Calculated properties

RbTlSe (No. 129) by r²SCAN+rVV10 -> volume 34.7 Å³/atom
CoZrCl7 (C2/m) by r²SCAN+rVV10 -> formation energy -1.60 eV/atom
B2 ScPt (No. 221) by DFT (PBEsol) -> density of states within about 0.2 eV of the Fermi level 0.605 states/eV per atom, mean Fermi velocity 7.288 10⁵ m/s, Drude plasma energy (mean over directions) 7.333 eV, resistivity times mean free path, ρλ (mean over directions) 7.154 10⁻¹⁶ Ω m²
zinc-blende ZnSe (F-43m), -1% biaxial strain in the (111) plane by DFT (PBEsol) -> lowest optical phonon at the zone centre (negative if imaginary) 214.9 cm⁻¹, mean lattice thermal conductivity at 300 K 21.09 W/(m K), lattice thermal conductivity across the c axis at 300 K 20.93 W/(m K), lattice thermal conductivity along the c axis at 300 K 21.41 W/(m K), mean lattice thermal conductivity at 300 K with a single isotope of each element 22.25 W/(m K) [measured: unstrained ZnSe (F-43m): thermal conductivity = 18 W/(m K) (polycrystal, CVD), thermal conductivity = 17.68 W/(m K) (295 K, photopyroelectric diffusivity and effusivity); unstrained ZnSe (cubic, F-43m): thermal conductivity = 18 W/(m K) (single crystal)]
MoW2N3 (P31c) by r2SCAN meta-GGA -> lattice constant a 4.963 Å, lattice constant c 5.742 Å
In2ScAlO6 (No. 148) by DFT (PBEsol) -> calculated smallest direct gap 2.417 eV
1T-Li2MnO2, under uniaxial strain of +1.5% in the [0001] direction by PBEsol+U -> largest spin moment on one atom 4.658 μB, energy relative to the unstrained cell 0.931 meV/atom, uniaxial stress, positive in tension 2.064 GPa
InBNAs (No. 160) by LAK (remark: doubtful: it includes the strain energy of another functional's geometry) -> formation energy 0.02 eV/atom
Li2CaGeO4 (I-42m), +3% biaxial strain in the (001) plane by DFT (PBEsol) -> strain normal to the (001) plane -3.669 %
Ba2TiMoO6 (No. 123), double counting: following, kelvin: 600 by PBEsol+DMFT at 600 K, paramagnetic -> paramagnet's gap by DMFT 0.0 eV, mass enhancement by DMFT 2.4, electronic heat capacity coefficient γ by DMFT, per formula unit 22.8 mJ/(mol K²), paramagnet's largest lasting local moment along one axis by DMFT 1.2 μB, largest instantaneous local moment along one axis by DMFT 1.98 μB
rhombohedral rubidium germanium bromide by HSE06 hybrid DFT -> calculated least direct gap 1.83 eV
CeCoCu (No. 62) by r2SCAN meta-GGA -> volume 16.3 Å³/atom